## Ga9Pd3Mg2 in C2/c
r²SCAN results
electrons per atom (filled shells, Pd 4d): 9.3
band centre from the Fermi level (filled shells, Pd 4d): -4.02 eV
electrons per atom (filled shells, Ga 4s): 1.2
band centre from the Fermi level (filled shells, Ga 4s): -6.36 eV
electrons per atom (filled shells, Ga 4p): 2.2
band centre from the Fermi level (filled shells, Ga 4p): -3.89 eV

## B4C (010)/YNiSb (110) junction
r2SCAN+rVV10 with HSE06 band edges results
valence offset (film less substrate): -1.23 eV
conduction offset (film less substrate): 2.15 eV

## NaSbSe2 in R-3m
HSE results
lattice constant a: 4.111 Å
lattice constant c: 21.16 Å
density: 4.869 g/cm³
mean distance to the nearest neighbour: 2.919 Å
shortest distance from Na to its first shell of neighbours: 3.038 Å
longest distance from Na to its first shell of neighbours: 3.038 Å
experimental value: NaSbSe2 (β, NaCl type, high-temperature modification, Fm-3m): density 4.68 g/cm³ (directly measured, not X-ray density)

## L12 InNi3
GGA-PBEsol results
volume: 12.5 Å³ per atom

## MgPd (110) grown on hexagonal BN (0001)
r2SCAN+rVV10 results
shortest distance across: 3.25 Å
interface dipole: 0.873 eV

## RbI (100) grown on BeO (10-10)
r2SCAN+rVV10 results
work of separation: 0.270 J/m²
shortest distance across: 3.01 Å
interface dipole: -0.176 eV

## LaNi2Si in R-3m, neutral La vacancy, La-rich
r²SCAN results
unrelaxed formation energy: 3.70 eV
change of net moment: 0.0 μB

## a-Ge10As20Te48S22
r2SCAN+rVV10 results
remark: a learned potential made the glass
density: 4.720 g/cm³
Young's modulus: 17.622 GPa
mean coordination: 2.437
mean bond length: 2.531 Å
formation energy: 0.007 eV/atom

## Ce2AlVO6 in P21/c
r2SCAN+U results
mean electron effective mass: 6.40 electron masses

## Fe4YBaP4 in P4/mmm, at a pressure of 3 GPa
MACE-MPA-0 (machine-learned potential) results
elastic constant C44: 62.16 GPa
Poisson's ratio (Hill average): 0.240
longitudinal speed of sound in a polycrystal: 5.284 km/s
transverse speed of sound in a polycrystal: 3.091 km/s
elastic Debye temperature: 406.4 K

## Bi3Th5 in P63/mcm, (0001) surface, outermost layer a half layer of Th, subsurface Th3Bi3
r2SCAN+rVV10 results
tensile surface stress averaged over directions: 1.6 N/m

## In3Cu2La3 in Cmcm
r²SCAN results
bulk modulus: 55 GPa

## C8H5FO4 in P21/m
r2SCAN+rVV10 results
volume: 9.8 Å³ per atom
experimental value: volume 10.71 Å³/atom (297 K, diffraction)

## a-Si0.82Y0.18O1.663N0.164
r²SCAN results
remark: a learned potential made the glass
formation energy: -2.849 eV/atom

## Ru2Ag3LiO6 in C2/m
r²SCAN results
mean phonon frequency: 321 cm-1
Debye temperature of the mean phonon frequency: 616 K
widest phonon gap: 26 cm-1
zero point energy: 59.7 meV/atom
isochoric specific heat at 298 K: 0.379 J/(g K)

## HfCo4Ga in F-43m
r²SCAN results
theoretical band gap with spin-orbit coupling: 0.00 eV

## Zn4AuCu5 in P4/mmm
r²SCAN results
interband ε2 (3 eV): 8.4
interband ε2 (5 eV): 5.5

## Ni9CoCr2 in P4/mmm
r²SCAN results
states at the Fermi level per eV per atom of its element (Cr 3d): 1.53
states at the Fermi level per eV per atom of its element (Co 3d): 1.79
states at the Fermi level per eV per atom of its element (Ni 3d): 1.00

## ZrSiO4 in Pnc2, on the lattice of TiSiO4
HISS+SOC results
theoretical band gap: 6.81 eV
experimental value: unstrained ZrSiO4 (I41/amd): band gap 7.1 eV (estimate from synchrotron-excited luminescence spectra)

## RbMgSbI6 in P312, at 8 GPa
RS-DDH results
theoretical smallest direct gap: 3.040 eV

## SbO5As in P212121, hole-type charge carriers
r2SCAN + spin-orbit coupling results
remark: The holes are so heavy that they may hop rather than move in bands, which the calculation assumes
highest power factor over relaxation time (300 K): 10 ×10¹⁰ W/(m K² s)
highest power factor over relaxation time (600 K): 12 ×10¹⁰ W/(m K² s)
highest power factor over relaxation time (900 K): 12 ×10¹⁰ W/(m K² s)

## a-(In2O3)0.319(SnO2)0.333(ZnO)0.278(Ga2O3)0.069
r2SCAN+rVV10 results
remark: a learned potential made the glass
harmonic heat capacity (500 K): 0.453 J/(g K)
harmonic heat capacity (600 K): 0.466 J/(g K)

## Al3CuCa2 in P63/mmc
r²SCAN results
plasma energy: 3.6 eV
root mean square Fermi speed: 0.55 ×10⁶ m/s
states of both spins at Fermi level: 0.33 per eV per atom
electron phonon coupling lambda: 0.25
transport electron phonon coupling: 0.26
phonon energy below which half of the transport coupling lies: 24 meV

## MoTi2NbB4 in Amm2
r2SCAN+D3(BJ) results
volume: 10.5 Å³ per atom

## NiZrSi in Pnma
r2SCAN + spin-orbit coupling results
remark: The undoped crystal's own electrons and holes change the coefficient by 10 μV/K or more up to 10²¹ per cm³ at 300 K, up to 10²¹ at 600 K and up to 10²¹ at 900 K, and the second set's often at heavier doping and lower temperature too. Those values, of which some even have their sign reversed, hang on the overlap, and on giving electrons and holes the same relaxation time. HSE06 gives these bands no gap
undoped conductivity over relaxation time (300 K): 28 ×10¹⁸ per Ω m s
undoped conductivity over relaxation time (600 K): 34 ×10¹⁸ per Ω m s
undoped conductivity over relaxation time (900 K): 43 ×10¹⁸ per Ω m s

## K4P2S6·4H2O in P21/c
r²SCAN results
remark: without LO-TO splitting
highest zone-center phonon frequency: 3599 cm⁻¹

## Zn5Ag2Au5 in C2/m, neutral antisite zinc on the gold sublattice (next to 2 Ag, 3 Au and 7 Zn), supercell of 36 atoms
r²SCAN results
remark: doubtful
density of states within about 0.4 eV of the Fermi level: 0.275 states/eV per atom

## PtNiO2 in R-3m
r²SCAN results
mean spins with what they induce (Ni): 1.01 μB

## rhombohedral LaGaO3 in R-3c, (10-11) surface, ending in half a plane of LaO over O, from the bulk band edges
r²SCAN results
surface ionization energy: 5.66 eV

## Ac2Fe3CoSi4 in P-4m2
r²SCAN results
field gradient Vzz (Ac): -23.0 ×10²¹ V/m²
field gradient's asymmetry (Ac): 0.10
field gradient Vzz (Co): 1.07 ×10²¹ V/m²
field gradient's asymmetry (Co): 0.75
quadrupole coupling size (Co): 10.9 MHz
highest NQR line (Co): 2.19 MHz

## CrY3S6 in Pnnm, absolute temperature 600 K
r²SCAN results
lattice thermal conductivity within one 100 nm grain (a): 0.89 W/(m K)
lattice thermal conductivity within one 100 nm grain (b): 1.1 W/(m K)
lattice thermal conductivity within one 100 nm grain (c): 2.3 W/(m K)

## UHgO4 in Cmmm, (010) surface
r²SCAN results
surface energy: 0.31 J/m²